crystal, space group, system, method, electronic heat capacity coefficient [mJ/(mol K²)], expt.
Hf2TiSi2, P4/mbm, -, PBEsol+DMFT, 10.965, -
Mo2WTa3 (110), "P4/mmm, No. 123", 4.5-Å-thick slab, PBEsol+DMFT, 22.338, -
Ti2AgAu3Ga2, P4mm, -, PBEsol+DMFT, 24.960, -
Ni2ZrP2, "I4/mmm, No. 139", -0.5% (100) biaxial strain, PBEsol+DMFT, 3.790, -
RuSrBa2O6, "I4/m, No. 87", -, PBEsol+DMFT, 67.75, -
Co3Nb, "I4/mmm, No. 139", under an applied pressure of 3 GPa, PBEsol+DMFT, 26.088, -
BiSnIn2Co, "P3m1, No. 156", -, PBEsol+DMFT, 8.685, -
Ti2Hf2C3, "C2/m, No. 12", -, PBEsol+DMFT, 6.615, -
Pt2MoZr3, "P4/mmm, No. 123", -, PBEsol+DMFT, 12.390, -
MgFe6Ge4, R-3m, -, PBEsol+DMFT, 220.4, -
Ru2BaGe2, "Fddd, No. 70", "+3% biaxial strain in (010), no Poisson relaxation", PBEsol+DMFT, 4.130, -
D019 SnNi3, -, -, PBEsol+DMFT, 7.092, "Sommerfeld coefficient = 9 mJ/(mol K²) (from the heat capacity, on a polycrystal)"
Zn2Fe5Cr, "I4/mmm, No. 139", -, PBEsol+DMFT, 96.08, -
Ga2Cu2Ir2TiHf, "P-4m2, No. 115", -, PBEsol+DMFT, 12.968, -
V3HfCN2, "Imm2, No. 44", -, PBEsol+DMFT, 16.975, -
PdRuSi2, "Pmc2_1, No. 26", -, PBEsol+DMFT, 0.992, -
MoRePAs3, "Cm, No. 8", -, PBEsol+DMFT, 7.350, -
WNbSiC3, "P3m1, No. 156", -, PBEsol+DMFT, 6.324, -
InCu4Pd, "F-43m, No. 216", -, PBEsol+DMFT, 4.560, -
PtPdGe2, Pmn21, -, PBEsol+DMFT, 2.400, -
C11b PdZr2, -, sheared by +3% between the [110] and [001] axes, PBEsol+DMFT, 5.433, -
FeCo2, "C2/c, No. 15", -, PBEsol+DMFT, 32.88, -
SnNi2La2SiAs2, "P4mm, No. 99", -0.5% (001) biaxial strain, PBEsol+DMFT, 12.336, -
NiAl, P213, -, PBEsol+DMFT, 1.780, -
CuNd2O4, "I4/mmm, No. 139", -, PBEsol+DMFT, 3.157, -
TiAl4, I4/m, -, PBEsol+DMFT, 9.550, -
In5TiSc4, "P4/mmm, No. 123", -, PBEsol+DMFT, 34.83, -
BaRu2C2, I4/mmm, -, PBEsol+DMFT, 5.150, -
Al8Ru, "I4/mmm, No. 139", -, PBEsol+DMFT, 9.801, -
Co3CuAl2, P4mm, +1.5% biaxial strain in the (001) plane, PBEsol+DMFT, 44.874, -
Co5Al4, "I4/mmm, No. 139", constrained to the Fe4Co5 lattice, PBEsol+DMFT, 39.654, -
WNbSe2Te2, "P3m1, No. 156", -, PBEsol+DMFT, 10.932, -